DFT results

When Te(i) in Cd3TeS2 (space group Fdd2, #43) (in the growth limit that most favours this defect) is calculated with r²SCAN+rVV10 with HSE06 band edges, the defect formation energy of the +2 charge state for E_F at the valence band edge is 1.09 eV and the defect formation energy of the +1 charge state for E_F at the valence band edge is 1.34 eV.
We ran r²SCAN+rVV10 on Ge4Te3Se (space group R3m) (at 300 K) and found that its ω at 50% κ_ph accumulation is 51 cm⁻¹ and its ω at 90% κ_ph accumulation is 116 cm⁻¹.
When Mg2IrAl3 intermetallic (space group P6_3/mmc, #194) is calculated with r2SCAN, the mean atoms-in-molecules (AIM) basin volume for Mg is 6.2 Å3, the mean atoms-in-molecules (AIM) basin volume for Ir is 43.3 Å3 and the mean atoms-in-molecules (AIM) basin volume for Al is 14.7 Å3.
When Sc2Al intermetallic (space group P6_3/mmc, #194) is calculated with r2SCAN, the density of electronic states at ε_F is 0.91 per eV per atom.
When La (0001) (P6_3/mmc) on a FeSi2 (110) (Cmce) substrate is calculated with r²SCAN+rVV10 (remark: this method failed a lab check: work of separation), the ideal work of separation is 3.74 J/m^2.
We ran HSE06 on the calcium magnesium sulfide CaMgS2 (space group Cmcm, #63) and found that its calculated E_gap is 4.00 eV.
When the gallium antimonide GaSb is calculated with HSE06 + SOC, the 600 K intrinsic carrier concentration is 1.3e+16 per cm³ and the 900 K intrinsic carrier concentration is 3.1e+17 per cm³.
We ran r2SCAN on the lithium strontium indium oxide LiSrInO3 (space group P2_1/m, #11) and found that its m*_h (12° off [101]) is 4.5 m0, its m_h* (∥ b) is 6.9 m0 and its m*_h (14° off [10−1]) is 13 m0.
When the cesium rhenium chloride CsReCl6 (space group R-3, #148) is calculated with PBEsol, the net spin moment is 0.25 Bohr magnetons per atom.
We ran MS2 on Si and found that its volume is 20.1 Å3/atom. Measurements on it find a volume of 20.02 Å³/atom (300 K, diffraction).
We ran r²SCAN with HSE06 band edges on O vacancy in RbZn2(HPO4)(PO4) (space group P-1) (site 2i at 0.15 0.61 0.88, in the growth that favours it most) (remark: further charges may be stable; From another starting structure this defect rearranged the whole cell, so a lower form exists, its energies are upper limits, and its levels may be wrong) and found that its defect formation energy of the +2 charge state for E_F at the valence band edge is -2.31 eV, its defect formation energy of the +1 charge state for E_F at the valence band edge is 0.63 eV and its defect formation energy of the 0 charge state for E_F at the valence band edge is 2.37 eV.
We ran r2SCAN on the (100) face of Ta2Al3 intermetallic (space group Fdd2, #43) (6.8-Å-thick slab) and found that its γ_surf is 1.78 J/m^2.
When electrons in Na2ZnS2 (space group Ibam) is calculated with r²SCAN + SOC, the Seebeck coefficient S at T = 600 K and doping concentration 1e+18 cm⁻³ is -418 μV K⁻¹, the Seebeck coefficient S at T = 600 K and doping concentration 1e+19 cm⁻³ is -227 μV K⁻¹ and the Seebeck coefficient S at T = 600 K and doping concentration 1e+20 cm⁻³ is -78 μV K⁻¹.
When Au2SiS3 (space group Cc, #9) is calculated with PBEsol, the lowest optical-branch frequency at the BZ center (negative for an imaginary mode) is 26.03 cm⁻¹, the mean high-frequency relative permittivity is 9.114 and the orientationally averaged refractive index in the long-wavelength limit is 3.019.
When the calcium aluminum antimonide Ca6Al2Sb (space group Immm, #71) is calculated with r2SCAN, the volume is 32.0 Å3/atom.
When La7Co2Bi3 intermetallic (space group Cmmm, #65) is calculated with r²SCAN+rVV10, the E_f is -0.63 eV per atom.
When amorphous B0.53Si0.47O1.73 is calculated with r²SCAN+rVV10 (remark: a learned potential made the glass), the harmonic c_V at 500 K is 1.08 J/(g K) and the harmonic c_V at 600 K is 1.16 J/(g K).
We ran r2SCAN on HfFe2Pd9 intermetallic (space group P4/mmm, #123) and found that its magnetization is 0.59 T and its degree of spin polarisation at the Fermi energy is -26 %.
When B2 RuTi (uniaxially strained by -3% along [111]) is calculated with r²SCAN+SOC, the average DOS within approximately ±0.2 eV of the Fermi level is 0.226 states/eV per atom, the average band velocity magnitude at E_F is 7.506 10⁵ m/s, the elastic strain energy is 10.65 meV per atom and the uniaxial stress (tension positive) is -8.011 GPa.
We ran r2SCAN on amorphous Si0.71B0.21Ca0.08O1.81 (remark: a learned potential made the glass) and found that its total dielectric constant (electronic + ionic) is 4.54.
We ran SevenNet-l3i5 (machine-learned potential) on La6SiPb2 (space group Amm2, #38) (remark: doubtful) and found that its lowest optical-branch frequency at the BZ center (negative for an imaginary mode) is 35.03 cm⁻¹.
We ran HSE06 + SOC on the Al0.5625Ga0.4375As0.9375Sb0.0625–In0.3125Al0.125Ga0.5625As heterointerface, coherently strained to (001)-oriented GaAs and found that its barrier height for electrons going from Al0.5625Ga0.4375As0.9375Sb0.0625 to In0.3125Al0.125Ga0.5625As is -0.456 eV, its barrier height for holes going from Al0.5625Ga0.4375As0.9375Sb0.0625 to In0.3125Al0.125Ga0.5625As is -0.237 eV, its calculated E_g(Al0.5625Ga0.4375As0.9375Sb0.0625) is 1.784 eV and its calculated E_g(In0.3125Al0.125Ga0.5625As) is 1.091 eV.
We ran r2SCAN on Cs4Mg2PbSn intermetallic (space group Amm2, #38) and found that its m_h* (∥ b) is 1.6 m0, its hole effective mass along the a axis is 2.8 m0 and its hole mass parallel to the c-axis is 3.2 m0.
We ran r2SCAN on the gadolinium sulfide Gd10S19 (space group P4_2/n, #86) and found that its volume is 21.0 Å3/atom.
When In3Te (space group Pmmn) is calculated with r²SCAN+rVV10, the interband imaginary permittivity ε″ at 0.5 eV is 67, the interband imaginary permittivity ε″ at 0.75 eV is 71, the interband imaginary permittivity ε″ at 1 eV is 60, the interband imaginary permittivity ε″ at 1.25 eV is 54, the interband imaginary permittivity ε″ at 1.5 eV is 53 and the interband imaginary permittivity ε″ at 2 eV is 32.
We ran PBEsol on MgPt2In intermetallic (space group P4/mmm, #123) and found that its average DOS within approximately ±0.4 eV of the Fermi level is 0.284 states/eV per atom.
When ZnSiPSb (space group Cc, #9) (ε_biax = -1.5% in the (001) plane) is calculated with PBEsol, the elastic strain energy is 3.514 meV per atom and the average in-plane normal stress (+ tensile, − compressive) is -1.707 GPa.
We ran HSE06 on NiMnO3H (space group Cmc2_1, #36) and found that its calculated lowest direct bandgap is 3.76 eV.
We ran HSE06 on CrKAs2O7 (space group P-1, #2) and found that its calculated E_gap is 4.88 eV.
When the cesium tin arsenide Cs2SnAs2 (space group Ibam, #72) is calculated with r²SCAN+rVV10, the principal EFG component V_zz at the As site is -20.9 ×10²¹ V/m², the arsenic electric field gradient (EFG) asymmetry parameter is 0.58, the magnitude of C_Q(As) is 157 MHz and the position of the highest-frequency peak in the arsenic NQR spectrum is 82.9 MHz.
We ran r2SCAN on Ni5RhIn3Sn3 intermetallic (space group Pmm2, #25) and found that its free-carrier plasma energy without interband screening is 4.75 eV, its lowest of the three principal unscreened plasma energies is 2.74 eV, its lowest plasmon energy is 12.72 eV, its LSPR quality factor −ε′/ε″ (λ = 633 nm) is 0.46, its solar-weighted absorptance of an optically thick sample is 40 % and its visible light transmission (VLT) through a 10 nm film is 37 %.
We ran r²SCAN+rVV10 on NbAu2 (10-10) (P6/mmm) on a CaTe (100) (Fm-3m) substrate (remark: this method failed a lab check: work of separation) and found that its ideal work of separation is 1.87 J/m^2.